formula	space group	system	observed	method	remark	result
ordered Mg0.5Zn0.5Se	R-3m, rhombohedral	-	-	PW91	-	lowest zone-center optical phonon frequency (negative if imaginary) 38.47 cm⁻¹
Pd5ZnSe	P4/mmm, tetragonal	-	-	r2SCAN	-	ρ_ph(300 K) along the best-conducting direction (r2SCAN) 21.30 uOhm cm; maximum-to-minimum directional resistivity ratio from the r²SCAN functional 1.64; electron-phonon resistivity at 77 K in the Ziman approximation 5.72 uOhm cm; temperature coefficient of the phonon-limited resistivity at 300 K in r2SCAN 0.348 % per K; electron transport lifetime τ_tr at 300 K (Drude model, r2SCAN) 19.5 fs; plasma energy ħω_p (r2SCAN) 2.95 eV
CrB-type CaSi	-	+1.6% biaxial strain in the (001) plane, other dimensions held	-	PET-OMAD-S (machine-learned potential)	-	lowest zone-center optical phonon frequency (negative if imaginary) 149.8 cm⁻¹
RbFeF3	Cmmm	element: Fe	-	r²SCAN+U+V (U and V by linear response)	-	r2SCAN+U+V max. site moment 3.50 μB
Th3Pt3Sb4	P3m1, trigonal	-	-	r²SCAN+rVV10	-	mass density 10.42 g/cm^3; E_hull (compound itself excluded from the hull) 506 meV per atom; cohesive energy E_c 5.62 eV atom⁻¹; density of states at the Fermi level 0.28 per eV per atom
HfGa3	I4/mmm, tetragonal	-	-	PBE	-	bulk modulus B 97 GPa
ThCoH3	Pm-3m, cubic	-	-	r2SCAN	-	mass density 10.14 g/cm^3; cohesive energy E_c 3.79 eV atom⁻¹; density of states at the Fermi level 0.579 per eV per atom
LaLuZn2	Fm-3m	-	-	PBEsol with the coupling to phonons	-	electronic heat capacity coefficient γ_el 24.29 mJ/(mol K²)
NbSe2I2	C2/m	-	-	r²SCAN+rVV10	-	V/N 39.5 Å³/atom
CaNBr	C2/m	-	-	r²SCAN+rVV10	-	net spin moment 0.00 Bohr magnetons per atom
WRuRhAl	P4mm, tetragonal	-	-	PET-OMat-S (machine-learned potential)	without LO-TO splitting	highest optical phonon frequency at Γ 331 cm⁻¹
ScYN2	P4/nmm	-	-	r2SCAN	doubtful	electron band mass 0.23 m₀
ordered Sn0.5Si0.5O2	P2/c, monoclinic	-	-	r2SCAN	-	V/N 9.6 Å³/atom
AlCr(BO3)2	R-3, rhombohedral	-	-	PBE	-	max. atomic moment 2.45 μB; net magnetization 0.41 T; energy gain of the FM state over the most stable alternative spin configuration 0.0 meV per magnetic atom
Tl4(IO3)I3	Cm	-	-	HSE06	-	computed lowest direct bandgap 2.92 eV
GeNb3S6	P63/mcm, hexagonal	-	-	r2SCAN	-	S release energy relative to solid S 0.76 eV per S atom; mass fraction released as S in the first step 5.9 %
Ti2H3	P42/mcm, tetragonal	-	-	r2SCAN	-	mean Ti 2p3/2 core-level shift due to screening -0.03 eV
SrNi	P63/mmc, hexagonal	-	-	r2SCAN	-	mass density 4.74 g/cm^3; E_hull (compound itself excluded from the hull) 95 meV per atom; cohesive energy E_c 3.17 eV atom⁻¹; density of states at the Fermi level 0.42 per eV per atom
HfTiZr2Nb2N6	Amm2	-	-	revPBE	-	V/N 11.4 Å³/atom
Mg2Si	Fm-3m	-1.5% biaxial strain in the (001) plane	-	r2SCAN	-	E_strain 4.415 meV per atom; average in-plane stress (tensile positive) -2.285 GPa
CdCNi3	Pm-3m, cubic	on the lattice of MgCNi3	-	AM05	-	average DOS within approximately ±0.2 eV of the Fermi level 0.799 states/eV per atom; largest on-site spin moment 0.000 μB
Li7DyS5	P2/m	-	-	r2SCAN	-	V/N 17.5 Å³/atom
NaSrLaBr6	P3, trigonal	-	-	r²SCAN+rVV10	-	V/N 28.7 Å³/atom
tetragonal SrMoO4	-	-	volume 14.55 Å³/atom (diffraction)	LDA	-	V/N 13.7 Å³/atom
AgCu2Sn	P-6m2, hexagonal	-	-	PBEsol	-	enthalpy of formation 0.18 eV atom⁻¹
LaAgO2	Pnma	-	-	r²SCANh	-	computed lowest direct bandgap 3.21 eV; mass density 6.72 g/cm^3; E_hull (compound itself excluded from the hull) 15 meV per atom
ordered Hg0.5Zn0.5Se	P3m1, trigonal	-	-	PBEsol	-	lowest zone-center optical phonon frequency (negative if imaginary) 30.17 cm⁻¹
Bi2Te	P-3m1, trigonal	-	-	r2SCAN	-	enthalpy of formation -0.15 eV atom⁻¹
MgPdSn	Pnma	-	-	r2SCAN	-	mass density 7.05 g/cm^3; E_hull (compound itself excluded from the hull) 31 meV per atom; cohesive energy E_c 3.54 eV atom⁻¹; density of states at the Fermi level 0.23 per eV per atom
Hg2GeS4	P-42m, tetragonal	temperature: 300	-	Boltzmann equation in PET-MAD, on a structure that the potential relaxed and DFT didn't	-	isotropic average of the lattice thermal conductivity κ_l at 300 K from MLP-based BTE calculations 1.28 W m⁻¹ K⁻¹; largest principal value of the lattice thermal conductivity tensor at 300 K (machine learning interatomic potential, phonon BTE) 1.33 W m⁻¹ K⁻¹; lattice thermal conductivity along the least conductive direction at 300 K (BTE, machine-learned potential) 1.17 W m⁻¹ K⁻¹; anisotropy factor κ_lat(max)/κ_lat(min) at T = 300 K from the BTE with MLIP force constants 1.14; mean lattice contribution to the thermal conductivity at 300 K with all elements monoisotopic (Boltzmann equation, machine-learnt potential) 1.28 W m⁻¹ K⁻¹; MLIP-predicted mean relative line width of the phonon modes at 300 K from the Peierls-Boltzmann equation 4.2 %
HfSi2	Cmcm, orthorhombic	on the lattice of TiSi2	unstrained HfSi2 (Cmcm): band gap 0 eV (metallic, no gap)	PBEsol	-	computed band-gap energy 0.00 eV
AlB2-type TiB2	-	-2.4% uniaxial strain along [1-100]	-	PBEsol	-	average DOS within approximately ±0.2 eV of the Fermi level 0.122 states/eV per atom; direction-averaged Drude plasma frequency 3.715 eV; orientationally averaged ρλ figure of merit 22.97 10⁻¹⁶ Ω m²; E_strain 10.21 meV per atom; uniaxial stress σ (positive in tension) -16.50 GPa